[HSE06 hybrid DFT] Cu2In2O5 (No. 33): calculated band gap = 2.46 eV
[HSE06 hybrid DFT] CrNbI6 (No. 8): calculated band gap = 0.78 eV
[r2SCAN meta-GGA] Sc4Ga2Al5 (P2/m): calculated band gap = 0.00 eV
[BEEF-vdW] HfScCu (P4/mmm): calculated band gap = 0.00 eV
[HSEsol] ordered ZnS0.2Se0.8 (No. 139): calculated band gap = 0.00 eV; vs experiment: ZnS0.2Se0.8 (P63mc): band gap 2.84 eV (nanostructure, UV-vis absorption edge)
[r2SCAN meta-GGA] LiBaCu2P2 (No. 164): calculated band gap = 0.00 eV
[HSE06 hybrid DFT] BaLi2SiTe3Se (No. 8): calculated band gap = 1.66 eV
[HSE06 hybrid DFT] CsRb2Ca2Cl7 (No. 139): calculated band gap = 6.44 eV
[HSE06 hybrid DFT] BiPuO4 (No. 166): calculated band gap = 1.85 eV
[GW (G₀W₀@r²SCAN)] barium metavanadate (No. 21): calculated band gap = 5.09 eV
[HSE06 hybrid DFT] C5H7Cl2NO2 (P21/c): calculated band gap = 4.09 eV
[HSE06 hybrid DFT] Pb3CdSe4 (No. 139), I4/mmm ordered phase: calculated band gap = 0.00 eV
[r2SCAN meta-GGA] CaAg5Zn7 (No. 44): calculated band gap = 0.00 eV
[HSE06 hybrid DFT] SiTe2 (I-42d): calculated band gap = 1.75 eV
[HSE06 hybrid DFT] CeSc2In3 (No. 123): calculated band gap = 0.00 eV
[r2SCAN meta-GGA] Ba2Ge (No. 225): calculated band gap = 0.16 eV
[HSE06+D3] CdBeTe2 (I-42d): calculated band gap = 2.64 eV
[revTPSS] ordered HgGe0.5Si0.5As2 (No. 82): calculated band gap = 0.00 eV
[r2SCAN meta-GGA] Ac2AgOsO8 (No. 2): calculated band gap = 0.00 eV
[HSE06 hybrid DFT] CeAc2N3 (No. 36): calculated band gap = 1.07 eV
[HISS] Lu2Cu2SrPbS6 (No. 38), +0.75% uniaxial deformation along [100]: calculated band gap = 2.92 eV
[HSE06 hybrid DFT] NaBaTiBiO6 (F-43m), +1% biaxial strain in the (001) plane (remark: doubtful: two programs disagree under PBEsol): calculated band gap = 2.19 eV
[r2SCAN meta-GGA] RbLiZrS3 (No. 11): calculated band gap = 1.88 eV
[r2SCAN meta-GGA] CoNi15Ge4 (P4/mmm): calculated band gap = 0.00 eV